First-principles data

ZrRuPdGa (space group F-43m); PET-OMat-S (machine-learned potential); cell volume per atom: 16.2 Å³/atom
orthorhombic (NH4)2Mg3(SO4)3(OH)2·2H2O (space group Cmc21); r2SCAN+rVV10; cell volume per atom: 8.6 Å³/atom [measured: volume = 8.91 Å³/atom (296 K, diffraction)]
tetragonal MnAu4 (space group I4/m); HISS; cell volume per atom: 17.3 Å³/atom
triclinic Cu8Mg16In7TaSe32 (space group P1); r2SCAN+rVV10; cell volume per atom: 25.1 Å³/atom
ScZn3AlO6 (space group R3m), at 4.5 GPa; PET-OMat-S (machine-learned potential); cell volume per atom: 11.3 Å³/atom
rhombohedral Co2In3MnS8 (space group R-3m); r²SCAN; cell volume per atom: 20.4 Å³/atom
cubic Cr3Ni (space group Pm-3n), (001)-plane biaxial strain: +0.5%; r²SCAN; cell volume per atom: 11.1 Å³/atom
cubic Pb2MgTeO6 (space group Fm-3m); HSE06+D3; cell volume per atom: 12.3 Å³/atom [measured: volume = 12.72 Å³/atom (diffraction)]